{"formula": "Sr3Zn2", "sg": "Cmmm", "xc": "r2SCAN", "volume [Å³ per atom]": 36}
{"formula": "AsBaCoPRh", "sg": "C222", "case": "2/2 SL", "xc": "PBEsol", "formation energy [eV per atom]": -0.8}
{"formula": "Nd2Ni7P4", "sg": "Pmn21", "xc": "r2SCAN", "resistivity times mean free path along worst axis [×10⁻¹⁶ Ω m²]": 34.9}
{"formula": "CaGa", "sg": "Cmcm", "case": "(150) facet", "xc": "r2SCAN+rVV10", "surface energy [J/m²]": 0.9}
{"formula": "BaAu2AlSn", "sg": "P4/nmm", "case": "at 2 GPa", "xc": "r2SCAN", "density of states within about 0.2 eV of the Fermi level [states/eV per atom]": 0.510}
{"formula": "Au4In4Mg3", "sg": "Immm", "xc": "r2SCAN", "width of hyperbolic range [eV]": 0.00, "mean interband ε2 from 800 to 2500 nm": 65}
{"formula": "Ni2Pt7", "sg": "P-31m", "xc": "r2SCAN", "log moment slope with log volume": 0.92, "hydrostatic bulk modulus [GPa]": 246}
{"formula": "bismuth(III) oxide (Bi2O3)", "sg": "Pbcn", "case": "positive charge carriers (holes)", "xc": "HSE06+SOC", "Seebeck coefficient at 900 K (doping 1e+18 per cm³) [μV/K]": 750, "Seebeck coefficient at 900 K (doping 1e+19 per cm³) [μV/K]": 552, "Seebeck coefficient at 900 K (doping 1e+20 per cm³) [μV/K]": 354, "Seebeck coefficient at 900 K (doping 1e+21 per cm³) [μV/K]": 161}
{"formula": "C3NS4Y8", "sg": "R-3m", "xc": "r2SCAN", "resistivity rise at 300 K [% per K]": 0.43, "resistivity at 77 K [μΩ cm]": 2.0, "resistivity of 8nm wire along best of three axes at 300 K [μΩ cm]": 67, "current weighted mean free path at 300 K [nm]": 15, "Drude lifetime at 300 K [fs]": 21, "electronic thermal conductivity by Wiedemann Franz at 300 K [W/(m K)]": 31}
{"formula": "GeOSr3", "sg": "Pnma", "xc": "r2SCAN", "bulk modulus [GPa]": 49}
{"formula": "Fe2RbTe3", "sg": "C2221", "xc": "HSE06", "remark": "doubtful: the cells may differ in a second way, such as a distortion that only some of them made, so their differences needn't come from the stated change", "density of states within about 0.4 eV of the Fermi level [states/eV per atom]": 0.129}
{"formula": "Ba3Mg2Bi4", "sg": "C2/m", "xc": "r2SCAN+rVV10", "elastic constant (C46) [GPa]": 4.1}
{"formula": "AgBr8NpTl2", "sg": "P2/m", "xc": "r2SCAN+U", "nearest neighbours (Ag–Br) [Å]": 2.58, "nearest neighbours (Np–Br) [Å]": 2.77, "nearest neighbours (Tl–Br) [Å]": 3.11}
{"formula": "Ag2MgGeO4", "sg": "I-4", "case": "Ge vacancy, in equilibrium with the phases into which the crystal would decompose", "xc": "r2SCAN with HSE06 band edges", "remark": "further charges may be stable", "formation energy with Fermi level at valence band top (charge +2) [eV]": 3.15, "formation energy with Fermi level at valence band top (charge +1) [eV]": 3.42, "formation energy with Fermi level at valence band top (charge -1) [eV]": 5.55, "formation energy with Fermi level at valence band top (charge -2) [eV]": 7.66, "formation energy with Fermi level at valence band top (charge -3) [eV]": 10.51}
{"formula": "KPZn", "sg": "P63/mmc", "xc": "HSE06", "computed band gap [eV]": 1.7}
{"formula": "La3NOS2", "sg": "C2/m", "case": "substitutional P impurity at the S site, most favourable growth environment for this defect, position 4i, (x, y, z) = (0.37, 0, 0.52)", "xc": "r2SCAN with HSE06 band edges", "remark": "further charges may be stable", "formation energy with Fermi level at valence band top (charge -1) [eV]": 2.55}
{"formula": "Ni4RuV", "sg": "Cmcm", "xc": "r2SCAN", "volume [Å³ per atom]": 11}
{"formula": "α-zinc pyrophosphate", "sg": "C2/c", "xc": "r2SCAN", "volume [Å³ per atom]": 11, "experiment": "volume 11.02 Å³/atom (350 K, diffraction)"}
{"formula": "LaPdRuSi2", "sg": "I-4m2", "xc": "r2SCAN", "bulk modulus [GPa]": 129}
{"formula": "Ca2Ti7O16", "sg": "R-3", "case": "holes", "xc": "r2SCAN+SOC", "Seebeck coefficient at 300 K (doping 1e+18 per cm³) [μV/K]": 670, "Seebeck coefficient at 300 K (doping 1e+19 per cm³) [μV/K]": 471, "Seebeck coefficient at 300 K (doping 1e+20 per cm³) [μV/K]": 276, "Seebeck coefficient at 300 K (doping 1e+21 per cm³) [μV/K]": 109}
{"formula": "La4Se3S3", "sg": "Pmc21", "xc": "vdW-DF-C09", "computed band gap [eV]": 0.8}
{"formula": "CoSn2Ti6", "sg": "P-62m", "xc": "r2SCAN", "mean Bader basin volume (Ti) [Å³]": 13.1, "mean Bader basin volume (Co) [Å³]": 21.4, "mean Bader basin volume (Sn) [Å³]": 28.8}
{"formula": "GaHo", "sg": "Cmcm", "xc": "r2SCAN", "mean Bader basin volume (Ho) [Å³]": 18.9, "mean Bader basin volume (Ga) [Å³]": 27.6}
{"formula": "Ta6V7", "sg": "R-3m", "xc": "r2SCAN, harmonic", "lowest optical phonon at Γ (negative if imaginary) by r2SCAN [cm⁻¹]": 74, "highest phonon at Γ without the LO shift by r2SCAN [cm⁻¹]": 349, "lowest phonon among the waves that double the cell (negative if imaginary) by r2SCAN [cm⁻¹]": 38, "most imaginary phonon (negative, or 0 if there is none) by r2SCAN [cm⁻¹]": 0, "top of the phonon spectrum by r2SCAN [cm⁻¹]": 349, "mean phonon frequency by r2SCAN [cm⁻¹]": 184}